DFT results

glassy Zn$_{16.4}$Sn$_{12.1}$Zr$_{8.6}$In$_{2}$O$_{60.9}$ | r2SCAN+rVV10 (remark: a learned potential made the glass) | lattice vibrational entropy at 300 K 2.51 k_B per atom | zero-point energy (ZPE) 64.0 meV/atom
θ-Al2O3 (C2/m) | PET-OMAD-S (machine-learned potential) | average linear thermal expansion coefficient at 300 K 5.034 ×10⁻⁶ K⁻¹ | heat-capacity-weighted average of the mode Grüneisen parameters at 300 K 0.974 | heat capacity C$_{p}$ at 300 K 81.50 J/(mol K) | entropy S at T = 298.15 K 59.65 J/(mol K) [experiment: Al2O3 (R-3c): standard entropy = 50.9 J/(mol K) (298.15 K, evaluated compilation); Al2O3 (alpha, R-3c): heat capacity = 79.04 J/(mol K) (298.15 K); Al2O3 (phase not stated): linear thermal expansion coefficient = 6.7 10⁻⁶/K (ceramic, 293 to 473 K), Grüneisen parameter = 1.27]
PtCoCa$_{2}$N (P4/mmm) | PBEsol+DMFT | electronic specific heat coefficient 37.155 mJ/(mol K²)
Y$_{4}$CO$_{3}$ (P2/c) | DFT (r2SCAN) | energy above the convex hull 41 meV/atom | cohesive energy 6.64 eV atom⁻¹ | Fermi-level density of states 0.25 per eV per atom | unrenormalised electronic heat capacity coefficient 4.72 mJ/(mol K²) | density ρ 5.95 g/cm^3
iron disilicide (FeSi$_{2}$) (Fm-3m) | PBEsol+DMFT | electronic specific heat coefficient 9.204 mJ/(mol K²)
ScCuOS (R-3m) | DFT (r2SCAN) | S$_{vib}$(50 K) 8.0 J/(mol K) | S$_{vib}$(100 K) 28.0 J/(mol K) | S$_{vib}$(200 K) 69.2 J/(mol K) | S$_{vib}$(298 K) 101.2 J/(mol K) | S$_{vib}$(600 K) 165.2 J/(mol K) | S$_{vib}$(1000 K) 215.2 J/(mol K)
PdCo$_{4}$Sc$_{5}$ (P4/mmm) | PBEsol+DMFT | electronic specific heat coefficient 16.53 mJ/(mol K²)
Sc4IrAg3 (R-3m) | DFT (r2SCAN) | energy above the convex hull 6 meV/atom | cohesive energy 4.48 eV atom⁻¹ | Fermi-level density of states 0.71 per eV per atom | unrenormalised electronic heat capacity coefficient 13.44 mJ/(mol K²) | density ρ 7.61 g/cm^3 | formation enthalpy with spin-orbit coupling -0.500 eV atom⁻¹
CaSnSe2 (R-3m) | PET-OMAD-S (machine-learned potential) | entropy S at T = 298.15 K 168.12 J/(mol K)
Cu$_{2}$PdZr$_{2}$ (P4/mbm) | DFT (r2SCAN) | energy above the convex hull 64 meV/atom | cohesive energy 4.97 eV atom⁻¹ | Fermi-level density of states 0.83 per eV per atom | unrenormalised electronic heat capacity coefficient 9.75 mJ/(mol K²) | density ρ 8.27 g/cm^3
RuLa$_{2}$Sr (P-3m1) | DFT (r2SCAN) | energy above the convex hull 64 meV/atom | cohesive energy 4.16 eV atom⁻¹ | Fermi-level density of states 0.65 per eV per atom | unrenormalised electronic heat capacity coefficient 6.16 mJ/(mol K²) | density ρ 5.10 g/cm^3
trinickel boride (Ni$_{3}$B) (Cmcm) | DFT (r2SCAN) | S$_{vib}$(50 K) 4.8 J/(mol K) | S$_{vib}$(100 K) 22.4 J/(mol K) | S$_{vib}$(200 K) 62.0 J/(mol K) | S$_{vib}$(298 K) 93.2 J/(mol K) | S$_{vib}$(600 K) 156.4 J/(mol K) | S$_{vib}$(1000 K) 206.0 J/(mol K) [experiment: Ni3B (orthorhombic, Pnma): standard entropy = 87.9 J/(mol K) (298 K)]
BiIn$_{2}$La$_{5}$ (I4/mcm) | DFT (r2SCAN) | energy above the convex hull 22 meV/atom | cohesive energy 4.02 eV atom⁻¹ | Fermi-level density of states 0.88 per eV per atom | unrenormalised electronic heat capacity coefficient 16.56 mJ/(mol K²) | density ρ 6.99 g/cm^3 | formation enthalpy with spin-orbit coupling -0.675 eV atom⁻¹
GaAlFe$_{6}$Si$_{4}$ (P6/mmm) | PBEsol+DMFT | electronic specific heat coefficient 163.1 mJ/(mol K²)
AlZn$_{2}$La$_{5}$ (I4/mcm) | DFT (r2SCAN) | energy above the convex hull 33 meV/atom | cohesive energy 3.54 eV atom⁻¹ | Fermi-level density of states 1.01 per eV per atom | unrenormalised electronic heat capacity coefficient 19.12 mJ/(mol K²) | density ρ 5.95 g/cm^3
lithium yttrium polyphosphate (LiYP$_{4}$O$_{12}$) (C2/c) | DFT (r2SCAN) | S$_{vib}$(50 K) 16 J/(mol K) | S$_{vib}$(100 K) 65 J/(mol K) | S$_{vib}$(200 K) 173 J/(mol K) | S$_{vib}$(298 K) 270 J/(mol K) | S$_{vib}$(600 K) 504 J/(mol K) | S$_{vib}$(1000 K) 709 J/(mol K)